First-principles data

ordered Ga0.5Al0.5Sb (R3m) by HSEsol => calculated min. direct gap 1.04 eV, calculated SOC-corrected band gap 0.81 eV, crystallographic density Dx 4.97 g/cm^3, E_hull (compound itself excluded from the hull) 3 meV atom⁻¹
IrRh3 (P-6m2) by r2SCAN => DOS within ~0.2 eV of EF 1.479 states/eV per atom, Fermi-surface average of vF 4.128 10⁵ m/s, direction-averaged Drude plasma frequency 8.218 eV, ħω_p,ab 7.865 eV, Drude plasma energy ħω_p along the c axis 8.883 eV, orientationally averaged ρλ figure of merit 3.849 10⁻¹⁶ Ω m²
Rb2CaPbSb2 (Ibam) by r2SCAN+rVV10 => Ca quadrupolar coupling magnitude 1.12 MHz, highest nuclear quadrupole resonance frequency of calcium 0.232 MHz, principal EFG component Vzz at the Pb site -7.84 ×10²¹ V/m², asymmetry parameter η of the Pb EFG tensor 0.20, principal EFG component Vzz at the Sb site 17.6 ×10²¹ V/m², asymmetry parameter η of the Sb EFG tensor 0.95
rock-salt mercuric telluride, at 4 GPa by HSE06 => cell volume per atom 26 Å^3/atom [observed: HgTe (F-43m) at ambient pressure: volume = 33.70 Å³/atom (diffraction)]
filled skutterudite ThFe4P12 by r2SCAN => rms atomic displacement of thorium per Cartesian direction at 298 K 0.069 Å, rms atomic displacement of iron per Cartesian direction at 298 K 0.047 Å, rms atomic displacement of phosphorus per Cartesian direction at 298 K 0.058 Å
TiRhIrCu (Pmmm) by r2SCAN => local magnetic moment on Ti -0.05 Bohr magnetons, local magnetic moment on Rh 0.15 Bohr magnetons, local magnetic moment on Ir 0.15 Bohr magnetons, local magnetic moment on Cu 0.07 Bohr magnetons
hollandite KCr4O8 by r2SCAN+U => ρλ product along the least favorable axis 127 ×10⁻¹⁶ Ω m², current spin polarization 100 %
GeAs2O5 (P21) by r2SCAN => E_hull (compound itself excluded from the hull) 56 meV atom⁻¹